Calculated properties

Pu2Br3F (C2/m) by r2SCAN+U → energy of formation -2.33 eV/atom
baddeleyite-type tantalum oxynitride by r2SCAN → shear modulus 142 GPa, Young's modulus 366 GPa, Poisson ratio 0.29, density 10.9 g/cm³, hydrostatic bulk modulus 291 GPa, universal anisotropy index 0.45
Se3 Te1 Zn4 (P4̄3m, No. 215), V_Te, in the growth that favours it most by r2SCAN+rVV10 with HSE06 band edges (remark: further charges may be stable) → formation energy with Fermi level in mid gap 2.30 eV
La2 Pd1 Pt1 (P2₁/m, No. 11) by r2SCAN → field gradient Vzz (Pd) 5.53 ×10²¹ V/m², field gradient's asymmetry (Pd) 0.52, quadrupole coupling size (Pd) 88.2 MHz, highest NQR line (Pd) 25.3 MHz
LaMnGeO5 (P-1) by r2SCAN+U → volume 12.8 Å³/atom
Ca2 O4 Ti1 (Pbam, No. 55) by r2SCAN → volume 12.1 Å³/atom
Mn1 Pd1 (P4/mmm, No. 123) by PBEsol → volume 13.9 Å³/atom; vs measured: volume 14.84 Å³/atom (diffraction)
Fr4BiBr (C2/c) by r2SCAN+rVV10 → nearest neighbours (Fr–Br) 3.70 Å, nearest neighbours (Fr–Bi) 3.91 Å
rhombohedral Ba₂BiTaO₆, electron carriers by r2SCAN with spin–orbit coupling → Seebeck coefficient at 300 K (doping 1e+18 per cm³) -514 μV/K, Seebeck coefficient at 300 K (doping 1e+19 per cm³) -318 μV/K, Seebeck coefficient at 300 K (doping 1e+20 per cm³) -146 μV/K, Seebeck coefficient at 300 K (doping 1e+21 per cm³) -50 μV/K
LiCaPO4 (P31c) by r2SCAN → hole mass (in the ab plane) 2.9 m_e
Ga1 Pd2 Sc1 (Fm3̄m, No. 225) by r2SCAN+rVV10 → surface energy of the lowest termination of the easiest face 1.53 J/m², work function of the lowest termination of the easiest face 4.05 eV
Al1 F6 In1 V1 (P312, No. 149) by r2SCAN+U → Curie Weiss temperature -1.4 K
Cr8 Fe1 Se16 Zn3 (R3m, No. 160) by r2SCAN → mean electron mass 1.10 m_e
Mg1 O4 Te1 (P2₁/c, No. 14) by Meep, on r2SCAN with the gap of HSE06 → efficiency of a flat lens's zone at 532 nm 21 %
Cr3 Mg2 Ni1 S8 (R3̄m, No. 166), at 600 K by r2SCAN → frequency below which heat is carried (50%) 61 cm-1, frequency below which heat is carried (90%) 178 cm-1
Sr2InGaS5 (Cmc21), electrons by r2SCAN with spin–orbit coupling → Seebeck coefficient at 900 K (doping 1e+18 per cm³) -610 μV/K, Seebeck coefficient at 900 K (doping 1e+19 per cm³) -413 μV/K, Seebeck coefficient at 900 K (doping 1e+20 per cm³) -226 μV/K, Seebeck coefficient at 900 K (doping 1e+21 per cm³) -86 μV/K
MgCd2S3 (P-3m1) by r2SCAN → energy of formation -1.02 eV/atom
Hf2 O6 W1 (C2/m, No. 12) by r2SCAN+U+rVV10 → shear modulus 106 GPa, Young's modulus 272 GPa
C₆H₈Ag₂N₄O₆S (P1̄, No. 2), (100) facet, top layer H, then O (out of HO), H (out of HO) and O by r2SCAN+rVV10 → cleavage energy 36.9 meV/Å², empty surface states below conduction bottom 0.17 eV, tensile surface stress averaged over directions 0.1 N/m
Ir1 La4 Ru1 (C2/c, No. 15) by r2SCAN → permittivity at 633 nm (ε1) 0.10, permittivity at 633 nm (ε2) 15
Au1 Br3 Fr4 (Cmmm, No. 65) by r2SCAN+rVV10 → energy above hull 70 meV/atom, density 5.59 g/cm³, formation energy with spin-orbit coupling -1.481 eV/atom
Al4 Ga1 Sb5 (R3m, No. 160), temperature: 300 by r2SCAN+rVV10 → lattice thermal conductivity in its best direction at 300 K by the Boltzmann equation in r2SCAN 41.99 W/(m K), mean lattice thermal conductivity with one isotope of each element at 300 K by the Boltzmann equation in r2SCAN 38.58 W/(m K), share of the heat-carrying phonons' scattering that is by four-phonon collisions at 300 K by the Boltzmann equation in r2SCAN 17.6 %, free path beyond which half of the heat is carried at 300 K by the Boltzmann equation in r2SCAN 465.9 nm, lattice thermal conductivity along a at 300 K by the Boltzmann equation in r2SCAN 41.99 W/(m K), lattice thermal conductivity along b at 300 K by the Boltzmann equation in r2SCAN 41.99 W/(m K)
Hf1 Nb1 Pd1 (P4/nmm, No. 129) by r2SCAN → unscreened plasma energy of free electrons 4.28 eV, least unscreened plasma energy over polarisations 4.02 eV, lowest plasmon 11.14 eV, plasmonic quality −ε1/ε2 at 633 nm 0.01, sunlight absorbed by an opaque piece 41 %, daylight through a 10 nm film 23 %
Ca4 Sr1 Zn2 (P2₁/m, No. 11) by r2SCAN → resistivity times mean free path along worst axis 39.5 ×10⁻¹⁶ Ω m², spin polarisation of current -40 %